* MgSO4 in Pnma: r²SCAN (remark: without LO-TO splitting) highest Γ-point phonon frequency 1304 1/cm; vs observed: highest zone-centre phonon 1256 cm⁻¹ (powder, Raman spectroscopy)
* PtAg5 in C2/m: SevenNet-0 (machine-learned potential) (remark: without LO-TO splitting) highest Γ-point phonon frequency 163 1/cm
* Be2Zn2Se3Te in R3m: r²SCAN (remark: without LO-TO splitting) highest Γ-point phonon frequency 545 1/cm
* cotunnite-type EuCl2: r²SCAN+rVV10 (remark: without LO-TO splitting) highest Γ-point phonon frequency 227 1/cm